* InAl2NSb2 (Imm2): PET-MAD-S 1.6 (machine-learned potential) E_f -0.30 eV/atom
* orthorhombic ZnSnSbP (I2_12_12_1, #24): r²SCAN+rVV10 E_f -0.12 eV/atom
* Ba3BiO3Cl3 (Pnma): r²SCAN+rVV10 E_f -2.69 eV/atom
* orthorhombic Ti3ZnN (Cmcm, #63): r2SCAN meta-GGA E_f -1.00 eV/atom
* Ba2B2O5 (P21/c): r2SCAN meta-GGA E_f -2.97 eV/atom
* tetragonal SrAuGe3 (I4mm, #107): HSE06 hybrid DFT E_f -0.39 eV/atom
* tetragonal NbRu (P4/mmm, #123): HSE06 hybrid DFT (remark: doubtful: it includes the strain energy of another functional's geometry) E_f -0.33 eV/atom
* Mg5Au2 (C2/c): r2SCAN meta-GGA E_f -0.44 eV/atom
* tetragonal Cs5PTe (P4/mmm, #123): r²SCAN+rVV10 E_f -0.75 eV/atom
* monoclinic CoSn (P2_1/m, #11): RPA@r²SCAN E_f 0.06 eV/atom [expt.: CoSn (P6/mmm): formation enthalpy = -7 kcal/mol, or -0.152 eV/atom (298 K)]
* monoclinic ScZrCoSi2 (C2/m, #12): PET-OMat-S (machine-learned potential) E_f -0.87 eV/atom
* A15 Mo3Ga: B3LYP E_f -0.12 eV/atom [expt.: formation enthalpy = -66.4 kJ/mol (powder, high-temperature direct synthesis calorimetry)]
* orthorhombic Sc5MgRh6 (Immm, #71): r2SCAN meta-GGA E_f -1.01 eV/atom
* cubic Pd2AgSn (Fm-3m, #225): GGA-PBEsol E_f -0.41 eV/atom
* hexagonal Cr2InAs3 (P-6m2, #187): r2SCAN meta-GGA E_f -0.30 eV/atom
* orthorhombic LiAsCO (Cmcm, #63): rVV10 E_f -0.55 eV/atom